Simulation summary

crystal; symmetry; case; functional; remark; result; observed
manganese niobate; C2/m; -; r2SCAN+U; -; mean spins with what they induce (Mn) 5 μB; -
Cd4BeSe5; I-4; holes in the valence band; HSE06+SOC; -; "highest power factor over relaxation time (300 K) 7.0 ×10¹⁰ W/(m K² s); highest power factor over relaxation time (600 K) 21 ×10¹⁰ W/(m K² s); highest power factor over relaxation time (900 K) 37 ×10¹⁰ W/(m K² s)"; -
Sr2Au4In3Bi; P-4m2; -; r2SCAN; -; "states at the Fermi level per eV per atom of its element (Sr 4d) 0.48; states at the Fermi level per eV per atom of its element (Au 5d) 0.095; states at the Fermi level per eV per atom of its element (In 5s) 0.090; states at the Fermi level per eV per atom of its element (In 5p) 0.61; states at the Fermi level per eV per atom of its element (Bi 6s) 0.072; states at the Fermi level per eV per atom of its element (Bi 6p) 0.41"; -
Ta3Rh5; Cmmm; -1.6% (001) biaxial strain; LAK; -; density of states within about 0.2 eV of the Fermi level 0.664 states/eV per atom; -
monoclinic hafnium oxide; -; Sr dopant on a Hf site paired with an Al dopant on a Hf site; HSE06; the host may rearrange around Al_Hf–Sr_Hf(0); net spin moment (charge 0) 1 μB; -
Sc5CuAu4; P4/mmm; -; r2SCAN; -; "interband ε2 (3 eV) 7.3; interband ε2 (5 eV) 8.1"; -
RbGdCuS3; Cmcm; -; r2SCAN+rVV10; -; "quadrupole coupling size (Gd) 217 MHz; highest NQR line (Gd) 109 MHz; field gradient Vzz (Cu) -5.23 ×10²¹ V/m²; field gradient's asymmetry (Cu) 0.21; quadrupole coupling size (Cu) 27.8 MHz; highest NQR line (Cu) 14.0 MHz"; -
Rh3Zn2Sb; P-3m1; -; r2SCAN; -; lowest optical phonon at the zone centre (negative if imaginary) 108.0 cm⁻¹; -
C4H3BrN2; P21/c; -; HSE06; -; computed band gap 4.50 eV; -
CaNi4O6; Cmcm; -; r2SCAN; -; volume 9.7 Å³ per atom; -
NaGaTe2; P-4m2; -1% (001) biaxial strain; vdW-DF-C09; -; volume 33.7 Å³ per atom; -
WC-type zirconium monosulfide; -; -; HSE06; -; volume 17.6 Å³ per atom; ZrS (P4/nmm): volume = 19.88 Å³/atom (diffraction)
MgCd2ZnTe4; I-4; -; r2SCAN+rVV10; -; "gap slope with pressure 88.7 meV/GPa; computed gap slope with log volume -3.87 eV; computed least direct gap slope with log volume -3.87 eV; hydrostatic bulk modulus 43.7 GPa"; -
Bi14Mo5O36; C2; missing O atom, 4c lattice site at (0.12, 0.78, 0.02) in reduced coordinates; HSE06; further charges may be stable; "transition level above valence band (+2/+1) 2.71 eV; transition level below conduction band (+2/+1) 0.92 eV; transition level above valence band (+1/0) 3.34 eV"; -
monoclinic gallium oxide; -; missing Ga atom paired with a S dopant on an O site; HSE06; "S_O–v_Ga(+5) may not be converged; S_O–v_Ga(+3) can rearrange into a lower defect; S_O–v_Ga can rearrange into a lower defect"; "transition level above valence band (+5/+3) 1.42 eV; transition level below conduction band (+5/+3) 2.77 eV"; -
GaSnF5; C2/c; conduction electrons; r2SCAN+SOC; -; highest power factor over relaxation time (with a coefficient of at least 100 microvolt per K, 300 K) 7.2 ×10¹⁰ W/(m K² s); -